Computed values

r2SCAN gives Th3NbAlSn4 (Cmcm) an average volume per atom of 26.2 A^3/atom.

r2SCAN+rVV10 predicts that cubic perovskite LaCuO3 has an average volume per atom of 11.2 A^3/atom. As measured, LaCuO3 (P4/mmm) has a volume of 11.59 Å³/atom (diffraction).